Simulation summary

Formula  Symmetry  Case  observed  Functional  Remark  Result
RhSbSe  P213  -  density 8.56 g/cm³ (pyrite type, 298 K, ordered, X-ray density)  r2SCAN  -  E above hull 0.0 meV/atom; cohesion energy 4.14 eV per atom; volumetric mass density 8.36 g/cm³; formation energy per atom including spin-orbit coupling -0.633 eV per atom
SmCoO3  Pnma  (100) surface, ending in 2 O over Sm, from the bulk band edges  -  HSE06  4f levels left out  E_vac − E_CBM 4.37 eV
La3In4Al2  C2/m  -  -  r2SCAN  -  optical reflectivity R at 450 nm 50 %; optical reflectivity R at 550 nm 56 %; optical reflectivity R at 633 nm 61 %; optical reflectivity R at 650 nm 61 %
LiTlZrF6  P312  -3% biaxial strain in the (0001) plane  -  AM05  -  strain energy 4.835 meV/atom; mean in-plane normal stress in the tension-positive convention -1.546 GPa
Cd2MnPuO6  R-3  -  -  r2SCAN+U shifted to the HSE06 gap  -  n∞ 2.52; high-frequency dielectric constant ε∞ 6.33; RI at 589 nm 2.94; double refraction at long wavelengths 0.036; double refraction for 589 nm light 0.024; direct absorption onset at α = 1 μm⁻¹ 2.49 eV
Gd2Ag2SeS3  Cm  -  -  r2SCAN  -  maximum integrated spin magnetization within an atomic sphere 6.96 μB
Rb2Th2Se5  Cmce  -  -  r2SCAN+rVV10  -  EFG tensor eigenvalue Vzz for Rb -4.28 ×10²¹ V/m²; EFG asymmetry parameter η at the Rb site 0.65; unsigned quadrupole coupling constant (QCC) of Rb 13.8 MHz; max. NQR freq. (Rb) 7.37 MHz; EFG tensor eigenvalue Vzz for Th -6.03 ×10²¹ V/m²; EFG asymmetry parameter η at the Th site 0.48
Y3NiAlS7  P63  double counting: following, bands: r2scan, kelvin: 600  -  r2SCAN+DMFT at 600 K with no U on the anions  -  magnetic-ion share of the DMFT DOS at the gap edge where that share is smaller (0 if gapless or if a wide band sets the gap) 26 %
Rb3CmO4  P2/c  -  -  r2SCAN  -  formation energy per atom -1.96 eV per atom
carbon dioxide  P42/mnm  at 1.5 GPa  -  HSE06+D3  -  average electron effective mass 0.71 m_e
FeInTeO6  P42nm  at 300 K  -  r2SCAN+U  -  lattice thermal conductivity 14 W m-1 K-1; lattice thermal conductivity κl in the absence of isotopic disorder 14 W m-1 K-1; κL at 100 nm grain size 8.0 W m-1 K-1; lattice contribution to the thermal diffusivity 5.3 mm²/s; isochoric heat capacity per unit volume 2.66 MJ/(m³ K); specific-heat-weighted anharmonic phonon linewidth in percent of frequency 1.3
L21 TaCo2Al  -  -1.5% uniaxial strain along [110]  -  PBEsol+DMFT  -  largest long-lived d-shell local moment in the paramagnetic state 0.483 μB; largest instantaneous d-shell magnetic moment 1.454 μB; mass enhancement m*/m 1.858
Mg2GaPN4  Pmn21  -  -  HSE06  -  formation energy per atom -0.87 eV per atom
Ca5Pd2Au  I4/mcm  -  -  r2SCAN  -  density of electronic states at εF 0.61 per eV per atom
GdSnO  P4/nmm  -  -  PBEsol  -  cell length a 3.936 angstrom; length of lattice vector c 7.846 angstrom
cryolite-type Na3CuF6  P21/c  -  -  r2SCAN  -  average electron effective mass 18.00 m_e
Sr2In2Bi2As  C2/m  -  -  r2SCAN+rVV10  -  theoretical energy gap 0.00 eV
La3Pt2In3  P-62m  -  -  r2SCAN  -  optical reflectivity R at 450 nm 43 %; optical reflectivity R at 550 nm 51 %; optical reflectivity R at 633 nm 60 %; optical reflectivity R at 650 nm 62 %
LiCrHP2O7  P-1  -  -  r2SCAN+U  -  total magnetic moment per atom 0.00 Bohr magnetons per atom
MgRh2IrO6  R3  at 600 K  -  r2SCAN  -  lattice thermal conductivity κL in the a direction 9.6 W m-1 K-1; lattice thermal conductivity κl in the b direction 9.6 W m-1 K-1; lattice thermal conductivity κl in the c direction 8.6 W m-1 K-1
Pt3Sn(111) on top of Mg-terminated KMgF3(001) (cubic perovskite type)  -  -  -  r2SCAN+rVV10  -  metal–substrate distance 2.63 angstrom
Na3LiPb2O6  C2/m  -  -  r2SCAN  -  r²SCAN energy gap without spin-orbit interaction 1.91 eV
BiMg2O2(PO4)  Pnma  Sn_Bi, in the growth that favours it most  -  r2SCAN with HSE06 band edges  -  defect formation energy ΔHD,q (q = +1, EF = EV) 0.00 eV; defect formation energy ΔHD,q (q = 0, EF = EV) 1.68 eV; defect formation energy ΔHD,q (q = -1, EF = EV) 4.17 eV
YNi7Al4  Pm  -  -  r2SCAN  -  mean bond length between the Y site and its 12 nearest neighbours 2.914 angstrom
LaPd5  Cmmm  -  LaPd5 (P6/mmm): volume 17.97 Å³/atom (diffraction)  PBEsol  -  volume per atom 17.9 A^3/atom
AgScSnS4  Imma  electrons in the conduction band  -  HSE06 with spin–orbit coupling  -  (PF/τ)_max (300 K, abs(S) ≥ 100 μV/K) 1.9 ×10¹⁰ W/(m K² s); (PF/τ)_max (600 K, abs(S) ≥ 100 μV/K) 5.1 ×10¹⁰ W/(m K² s); (PF/τ)_max (900 K, abs(S) ≥ 100 μV/K) 15 ×10¹⁰ W/(m K² s)
Fe2O(PO4)  C2/c  -  -  r2SCAN+U  -  second-order elastic constant C44 66.6 GPa; second-order elastic constant C55 68.9 GPa; second-order elastic constant C66 73.9 GPa; second-order elastic constant C15 4.2 GPa; second-order elastic constant C25 7.6 GPa; second-order elastic constant C35 -1.5 GPa
CaNiRhGe2  I-4m2  -  -  r2SCAN  metallic, and in good metals electrons carry most of the heat  Pugh's ductility index (B/G) 2.17; longitudinal wave speed cL 4.96 km/s; transverse wave speed cT 2.65 km/s; average speed of sound 2.96 km/s; ΘD 342 K; minimal lattice thermal conductivity (k_min) 0.86 W m-1 K-1
Mg5TiAl2  C222  -  -  PBEsol  -  total magnetic moment per atom 0.12 Bohr magnetons per atom
YPdAg  Cmcm  -  -  r2SCAN  -  Y-4d N(EF) per eV per Y atom 0.76; Pd-4d N(EF) per eV per Pd atom 0.10; Ag-4d N(EF) per eV per Ag atom 0.071
CaCu3Si2  P6/mmm  -  -  rMS-RPBEl  -  density of states within about 0.2 eV of the Fermi energy 0.353 states/eV per atom
a-Hf0.37Al0.28Y0.26La0.09O1.69  -  -  -  r2SCAN+rVV10  a learned potential made the glass  gravimetric density 6.510 g/cm³; elastic modulus 124.974 GPa; avg. CN of cations 5.836; mean bond length 2.136 angstrom; formation energy per atom -3.647 eV per atom